Measurements on MgCO3 (R-3c) at ambient pressure find a Grüneisen parameter of 1.35 (single crystal, 298 K, thermodynamic, with Hill average bulk modulus) and a heat capacity of 75.52 J/(mol K) (298 K). Measurements on MgCO3 (calcite, R-3c) at ambient pressure find a linear thermal expansion coefficient of 11 10⁻⁶/K. Measurements on MgCO3 (magnesite, R-3c) at ambient pressure find a standard entropy of 65.7 J/(mol K) (298.15 K). With DFT-PBEsol, we obtain for calcite-type MgCO3 (P = 10 GPa) a lowest optical phonon at the zone centre (negative if imaginary) of 222.9 cm⁻¹, a mean linear thermal expansion coefficient at 300 K of 7.142 10⁻⁶/K, a mean Grüneisen parameter at 300 K of 1.184, a heat capacity at constant pressure at 300 K of 72.90 J/(mol K) and an entropy at 298.15 K of 58.45 J/(mol K). As measured, Sc2S3 (Fddd) has a standard entropy of 29.5 cal/(mol K) (298 K). Calculations on Sc2S3 (C2/m) with PET-OMAD-S (machine-learned potential) yield a lowest optical phonon at the zone centre (negative if imaginary) of 127.6 cm⁻¹, a mean linear thermal expansion coefficient at 300 K of 10.89 10⁻⁶/K, a mean Grüneisen parameter at 300 K of 1.054, a heat capacity at constant pressure at 300 K of 113.40 J/(mol K) and an entropy at 298.15 K of 129.25 J/(mol K). With DFT-r2SCAN, we obtain for MoV2 (Fd-3m) a lowest optical phonon at the zone centre (negative if imaginary) of 186.1 cm⁻¹, a mean linear thermal expansion coefficient at 300 K of 5.591 10⁻⁶/K, a mean Grüneisen parameter at 300 K of 1.411, a heat capacity at constant pressure at 300 K of 69.69 J/(mol K) and an entropy at 298.15 K of 81.69 J/(mol K). Experimentally, CuGaSe2 (I-42d) has a linear thermal expansion coefficient of 13.1 10⁻⁶/K (in the basal plane, 295 K). Experimentally, CuGaSe2 (chalcopyrite, I-42d) has a linear thermal expansion coefficient of 13 10⁻⁶/K (along a) and a linear thermal expansion coefficient of 5.2 10⁻⁶/K (along c, 300 to 670 K). Calculations on CuGaSe2 (P42/m) with DFT-r2SCAN yield a lowest optical phonon at the zone centre (negative if imaginary) of 25.20 cm⁻¹, a mean linear thermal expansion coefficient at 300 K of -4.777 10⁻⁶/K, a thermal expansion coefficient across the c axis at 300 K of -5.128 10⁻⁶/K, a thermal expansion coefficient along the c axis at 300 K of -4.076 10⁻⁶/K, a mean Grüneisen parameter at 300 K of -0.100 and a heat capacity at constant pressure at 300 K of 94.44 J/(mol K). With DFT-PBEsol, we obtain for ZrPdSi (Pnma) a lowest optical phonon at the zone centre (negative if imaginary) of 110.0 cm⁻¹, a mean linear thermal expansion coefficient at 300 K of 7.866 10⁻⁶/K, a mean Grüneisen parameter at 300 K of 1.795, a heat capacity at constant pressure at 300 K of 68.40 J/(mol K) and an entropy at 298.15 K of 82.26 J/(mol K). With DFT-PBEsol, we obtain for InGa2Al2Sb5 (I-4m2) a lowest optical phonon at the zone centre (negative if imaginary) of 36.45 cm⁻¹, a mean linear thermal expansion coefficient at 300 K of 4.178 10⁻⁶/K, a mean Grüneisen parameter at 300 K of 0.488, a heat capacity at constant pressure at 300 K of 235.2 J/(mol K) and an entropy at 298.15 K of 385.3 J/(mol K). With DFT-r2SCAN, we obtain for Zr4BN3 (Pm-3m) a lowest optical phonon at the zone centre (negative if imaginary) of 203.5 cm⁻¹, a mean linear thermal expansion coefficient at 300 K of 6.540 10⁻⁶/K, a mean Grüneisen parameter at 300 K of 1.786, a heat capacity at constant pressure at 300 K of 158.88 J/(mol K) and an entropy at 298.15 K of 146.80 J/(mol K). Calculations on LaNiSiN (P4/nmm) with DFT-r2SCAN yield a lowest optical phonon at the zone centre (negative if imaginary) of 110.6 cm⁻¹, a mean linear thermal expansion coefficient at 300 K of 8.508 10⁻⁶/K, a mean Grüneisen parameter at 300 K of 1.605, a heat capacity at constant pressure at 300 K of 86.84 J/(mol K) and an entropy at 298.15 K of 98.40 J/(mol K).